Simulation summary

r2SCAN run on ThSn2 (Cmcm) finished: interband imaginary permittivity ε″ at 3 eV = 16, interband imaginary permittivity ε″ at 5 eV = 10
r2SCAN run on Hf2Mn4Zn3C3 (C2/c) finished: bulk modulus B = 117 GPa
r2SCAN run on Sm2AlGe6 (C2/m) finished: maximum ρλ over the transport axes = 65.0 ×10⁻¹⁶ Ω m²
r2SCAN run on FePd4Cu (Cmmm) finished: absorption cross section per unit volume of a small sphere in water from 400 to 700 nm = 15 μm²/μm³, absorption cross section per unit volume of a small sphere in water from 700 to 1350 nm = 3.5 μm²/μm³
r²SCAN with HSE06 band edges run on octalithium plumbate (R-3), lead vacancy defect (remark: further charges may be stable) finished: E(-3/-4) - E_VBM = 3.08 eV, E_CBM - E(-3/-4) = 1.01 eV
r2SCAN run on MgCd3Ge2O8 (R-3m) finished: frequency of the lowest Γ-point optical mode (negative values denote imaginary frequencies) = 63.07 1/cm, orientation-averaged phonon thermal conductivity at 300 K = 7.694 W m⁻¹ K⁻¹, in-plane (⊥ c) lattice thermal conductivity at 300 K = 6.906 W m⁻¹ K⁻¹, lattice thermal conductivity κL along c at 300 K = 9.271 W m⁻¹ K⁻¹, κl,avg (300 K, no isotope scattering) = 7.839 W m⁻¹ K⁻¹
r²SCAN+rVV10 run on Li4Ra3As4 (Immm) finished: energy above the hull (EAH) = 11 meV per atom, cohesive energy per atom = 3.18 eV atom⁻¹, density = 5.91 g/cm^3, formation enthalpy with spin-orbit coupling = -1.020 eV atom⁻¹
r²SCAN+rVV10 shifted to the HSE06 gap run on La4N2Se3 (Pnma) finished: theoretical absorption onset energy minus bandgap = 0.42 eV, optical absorption edge at 10 μm⁻¹ (direct transitions only) = 3.17 eV, optical absorption coefficient for vertical transitions at a wavelength of 589 nm = 0.00 per μm, maximum theoretical PV efficiency for a 0.5-micrometer-thick absorber (direct absorption only) = 7.1 %
r²SCAN+U, at the ground state's structure run on Cs4Na2La2H3F9 (Pm-3m) finished: estimated EC − E_5d(Ce³⁺) = 1.00 eV
PBEsol run on BaAu2Si (Pmmn) finished: frequency of the lowest Γ-point optical mode (negative values denote imaginary frequencies) = 34.31 1/cm
r2SCAN run on ScPd2Si (Pnma) finished: Pd quadrupolar coupling constant CQ (absolute value) = 69.3 MHz, highest zero-field quadrupole resonance frequency of the Pd nuclei = 18.9 MHz, Vzz(Si) = 1.61 ×10²¹ V/m², Si-site field-gradient asymmetry parameter = 0.40
HSE06 run on Tl2CuNpCl8 (P2/m) finished: theoretical band-gap energy = 1.79 eV
r2SCAN run on Ca2MgIr3Ge4 (P-4m2) finished: reflectivity at 450 nm = 46 %, reflectivity at 550 nm = 49 %, reflectivity at 633 nm = 63 %, reflectivity at 650 nm = 66 %
r2SCAN run on PrPd2As2 (I4/mmm) finished: interband imaginary permittivity ε″ at 3 eV = 11, interband imaginary permittivity ε″ at 5 eV = 7.2
r²SCAN with independent particles and HSE06's gap, where absorption reaches 1 per μm run on SbSe2 (C2/m), gap: HSE06, wavelength: 589, thickness: 500 (remark: by direct transitions alone, 0.18 eV above the indirect gap) finished: E(α = 1 μm⁻¹) = 1.48 eV
r2SCAN run on Y2MgSnC (P4/mmm) finished: lightness in the CIE L*a*b* color space = 74, a* value = -2, CIE b* = 4, CIELAB chroma = 4
r2SCAN run on hexagonal ZrP (P63/mmc), P 2p core level, reference: CoP, in space group 62 finished: core-level binding energy referenced to the Fermi level = 128.14 eV, XPS chemical shift = -1.36 eV, initial-state component of the XPS chemical shift = -1.60 eV, final-state relaxation component of ΔBE = 0.24 eV
r2SCAN run on MnFe5 (Cmmm) finished: shortest Fe–Fe distance = 2.48 Å, Mn–Fe nearest-neighbor distance = 2.52 Å
HSE06 + spin-orbit coupling run on BaP2 (P2_1/c) finished: intrinsic thermopower at 600 K = -390 μV/K, intrinsic thermopower at 900 K = -270 μV/K
r2SCAN run on Ag2BeSiS4 (Pc) finished: net magnetic moment μ = 0.00 Bohr magnetons per atom
r²SCAN+U shifted to the HSE06 gap run on SrCo2(AsO4)2 (P-1) finished: n(589 nm) at 11° from the b axis = 1.82, refractive index at 589 nm at 42° to the c axis = 1.84, RI at 589 nm (vibration direction 19° from a) = 1.86
r2SCAN run on YRh2Zn10 (Fmmm) finished: Y 4d PDOS at EF (states/eV/Y atom) = 1.15, Rh 4d PDOS at EF (states/eV/Rh atom) = 0.61, Zn 3d PDOS at EF (states/eV/Zn atom) = 0.011
r2SCAN run on VNi9Al2 (P4/mmm) finished: density = 8.04 g/cm^3, formation energy ΔEcp relative to the most competing phases = -2 meV per atom, cohesive energy per atom = 4.85 eV atom⁻¹, D(EF) = 0.50 per eV per atom
r2SCAN run on Ba2Cu6P3 (P-62m) finished: interband imaginary permittivity ε″ at 3 eV = 8.4, interband imaginary permittivity ε″ at 5 eV = 5.0
HSE06 + spin-orbit coupling run on Pb2Bi2Se5 (P-3m1) finished: intrinsic thermopower at 300 K = -146 μV/K
HSE06 run on Ta4Ru2NiAl9 (P4mm) finished: DOS within ~0.4 eV of EF = 0.455 states/eV per atom
r2SCAN run on Pd4CuBi (C2/m) finished: Vzz(Cu) = 3.60 ×10²¹ V/m², Cu-site field-gradient asymmetry parameter = 0.05, Cu quadrupolar coupling constant CQ (absolute value) = 19.2 MHz, highest zero-field quadrupole resonance frequency of the Cu nuclei = 9.59 MHz, Vzz(Bi) = 13.5 ×10²¹ V/m², Bi-site field-gradient asymmetry parameter = 0.87
r²SCAN+U shifted to the HSE06 gap run on FrRa2Co2F9 (R3m) finished: n∞ = 1.61, ion-clamped dielectric constant = 2.59, refractive index n (λ = 589 nm) = 1.62, birefringence in the long-wavelength limit = 0.009, Δn at 589 nm = 0.009, νd = 79
r2SCAN run on YPtCuSi2 (P4/nmm) finished: interband imaginary permittivity ε″ at 0.5 eV = 48, interband imaginary permittivity ε″ at 0.75 eV = 30, interband imaginary permittivity ε″ at 1 eV = 17, interband imaginary permittivity ε″ at 1.25 eV = 15, interband imaginary permittivity ε″ at 1.5 eV = 14, interband imaginary permittivity ε″ at 2 eV = 12
r²SCAN+rVV10 run on aluminum (P6/mmm) finished: atomic volume = 16.4 Å3/atom [experimental value: Al (Fm-3m): volume = 16.60 Å³/atom (diffraction)]
r²SCAN+U run on Bi2NiScO6 (Pc) finished: Vzz(Ni) = -1.40 ×10²¹ V/m², Ni-site field-gradient asymmetry parameter = 0.63, Ni quadrupolar coupling constant CQ (absolute value) = 5.49 MHz, highest zero-field quadrupole resonance frequency of the Ni nuclei = 2.92 MHz, Vzz(Sc) = -1.61 ×10²¹ V/m², Sc-site field-gradient asymmetry parameter = 0.50
r2SCAN run on ZrPt5Zn4 (P4/mmm) finished: interband imaginary permittivity ε″ at 0.5 eV = 70, interband imaginary permittivity ε″ at 0.75 eV = 34, interband imaginary permittivity ε″ at 1 eV = 24, interband imaginary permittivity ε″ at 1.25 eV = 22, interband imaginary permittivity ε″ at 1.5 eV = 26, interband imaginary permittivity ε″ at 2 eV = 18